{"compound": "pyrite-type SiN2", "system": "biaxially strained by +2.4% in the (001) plane, cell otherwise fixed", "method": "DFT-r2SCAN", "lowest optical phonon at the zone centre (negative if imaginary) [cm⁻¹]": 395.5, "mean electronic relative permittivity": 5.351, "long-wavelength refractive index (mean over directions)": 2.313}
{"compound": "Pd2AuSn4", "space_group": "C2/m", "method": "DFT-r2SCAN", "states at Fermi level with spin-orbit coupling [per eV per atom]": 0.35}
{"compound": "rock salt HoN", "system": "r²SCAN-relaxed geometry", "method": "PBEsol-1/2", "remark": "4f levels left out", "calculated least direct gap [eV]": 2.24, "lab value": "HoN (Fm-3m): smallest direct gap 1.48 eV (film, optical spectroscopy)"}
{"compound": "Sr3SnN", "space_group": "C2/m", "method": "r2SCAN+rVV10", "distance to the next valence band [eV]": 0.00}
{"compound": "VNb3C2N2", "space_group": "P4/mmm", "method": "DFT-HSE06", "density of states within about 0.2 eV of the Fermi level [states/eV per atom]": 0.416}
{"compound": "La4SnSb2Te", "space_group": "I-4m2", "method": "r2SCAN+rVV10", "nearest neighbours (La–Sb) [Å]": 3.22, "nearest neighbours (La–Sn) [Å]": 3.26, "nearest neighbours (La–Te) [Å]": 3.26}
{"compound": "BaCuSb3", "space_group": "Cmcm", "method": "r2SCAN+rVV10", "resistivity times mean free path along worst axis [×10⁻¹⁶ Ω m²]": 167}
{"compound": "W2Ni3P", "space_group": "R-3m", "method": "DFT-r2SCAN", "bulk modulus [GPa]": 295}
{"compound": "ScAuGa", "space_group": "P-62m", "method": "DFT-r2SCAN", "density [g/cm³]": 9.460, "mean distance to the nearest neighbour [Å]": 2.738, "lattice constant a [Å]": 7.312, "lattice constant c [Å]": 3.544, "shortest distance from Au to another atom [Å]": 2.667}
{"compound": "C14H21NO3", "space_group": "P21", "method": "r2SCAN+rVV10", "energy above hull [meV/atom]": 109, "cohesive energy [eV/atom]": 4.64, "density [g/cm³]": 1.34}
{"compound": "Y4ScTe5", "space_group": "I4/m", "method": "r2SCAN+rVV10", "volume [Å³ per atom]": 28.2}
{"compound": "Sr4CaO5", "space_group": "I4/m", "system": "point defect Li_Ca", "method": "r2SCAN with HSE06 band edges", "remark": "further charges may be stable", "transition level above valence band (0/-1) [eV]": 0.88, "transition level below conduction band (0/-1) [eV]": 4.01}